We ran r2SCAN+rVV10 with HSE06 band edges on cubic GaAs (110) covered by tetragonal ZnGeP2 (101) and found that its valence-band edge of ZnGeP2 above that of GaAs is 0.0203 eV and its conduction-band edge of ZnGeP2 above that of GaAs is 0.582 eV.
When the V-Fe-Ru compound V4FeRu3 (Pmmm) is calculated with DFT (r2SCAN), the single-crystal elastic constant C11 is 363 GPa, the single-crystal elastic constant C12 is 168 GPa, the single-crystal elastic constant C13 is 173 GPa, the single-crystal elastic constant C22 is 339 GPa, the single-crystal elastic constant C23 is 158 GPa and the single-crystal elastic constant C33 is 339 GPa.
When tantalum niobium oxide (TaNbO5) (Cc) is calculated with DFT (r2SCAN), the average partial charge on tantalum by Bader partitioning is 3.07 e, the average partial charge on niobium by Bader partitioning is 2.85 e and the average partial charge on oxygen by Bader partitioning is -1.19 e.
We ran DFT (r2SCAN) on aluminum hafnium nitride (AlHf4N3) (P63/mmc) and found that its DOS(EF) (with SOC) is 0.23 per eV per atom and its cohesive energy per atom with spin-orbit coupling (SOC) is 6.79 eV per atom.
We ran r2SCAN+SOC on vanadium iron cobalt silicide (VFeCoSi) (F-43m) and found that its orbital moment μL of V for spins parallel to the a axis is 0.006 Bohr magnetons, its orbital moment μL of Fe for spins parallel to the a axis is -0.003 Bohr magnetons and its orbital moment μL of Co for spins parallel to the a axis is 0.026 Bohr magnetons.
We ran DFT (r2SCAN) on the Cu-Au-Zn compound Cu3AuZn6 (P21/m) and found that its enthalpy of formation is -0.1 eV per atom.
We ran r2SCAN+rVV10 on Sn5Te4S (I4/mmm) and found that its LSPR quality factor −ε′/ε″ (λ = 633 nm) is 0.26, its solar absorptance of an opaque sample is 33 %, its T_vis of a 10 nm film is 11 %, its width of the energy range where the principal components of Re ε differ in sign is 0.00 eV and its mean ε2 over 800–2500 nm (interband only, no Drude term) is 40.
As measured, NiWO4 (P2/c) has a = 4.599, c = 4.907 Å (monoclinic wolframite, diffraction, on the paper's own axes). We ran LAK on monoclinic NiWO4 and found that its a is 4.629 Å, its unit-cell edge length b is 5.726 Å, its unit-cell parameter c is 4.945 Å and its β angle is 89.93 deg.